| compound | space group | theory | result | measured |
|---|---|---|---|---|
| orthorhombic barium gallium rhodium oxide Ba5GaRh2O11 | Pnma | r2SCAN meta-GGA | nearest neighbours (Ga–O) 1.80 Å; nearest neighbours (Rh–O) 1.91 Å; nearest neighbours (Ba–O) 2.48 Å | - |
| orthorhombic CsMgH3 | - | r2SCAN meta-GGA | electron density of states mass 0.57 m_e; effective density of conduction states at 300 K 1.1e+19 per cm³; distance to the next conduction band 0.37 eV; hole mass 1.9 m_e; hole density of states mass 2.0 m_e; effective density of valence states at 300 K 7.2e+19 per cm³ | - |
| tetragonal Hf5Mn4Pt intermetallic | P4/mmm | r2SCAN meta-GGA | electrons per atom (filled shells, Hf 5d) 3.1; band centre from the Fermi level (filled shells, Hf 5d) -2.32 eV; electrons per atom (filled shells, Mn 3d) 5.9; band centre from the Fermi level (filled shells, Mn 3d) -1.83 eV; electrons per atom (filled shells, Pt 5d) 8.9; band centre from the Fermi level (filled shells, Pt 5d) -4.45 eV | - |
| CaYIr4 | F-43m | r2SCAN meta-GGA | unscreened plasma energy of free electrons 3.45 eV; plasmonic quality −ε1/ε2 at 633 nm 0.45; sunlight absorbed by an opaque piece 32 %; daylight through a 10 nm film 13 %; mean interband ε2 from 800 to 2500 nm 56 | - |
| rhombohedral PdPtBi6 intermetallic | R-3 | r2SCAN+rVV10 | absorption of a small sphere in water (400 to 700 nm) 12 μm²/μm³; absorption of a small sphere in water (700 to 1350 nm) 2.4 μm²/μm³ | - |
| matteuccite (NaHSO4·H2O) | - | r2SCAN meta-GGA | volume 10.6 Å³/atom | volume = 10.83 Å³/atom (diffraction) |
| tetragonal barium zinc bismuth arsenide BaZnBiAs | I4/mmm | r2SCAN+rVV10 | volume 28.1 Å³/atom | - |
| PdAuGe2 | P21/m | r2SCAN meta-GGA | field gradient Vzz (Pd) 2.57 ×10²¹ V/m²; field gradient's asymmetry (Pd) 0.55; quadrupole coupling size (Pd) 40.9 MHz; highest NQR line (Pd) 11.7 MHz | - |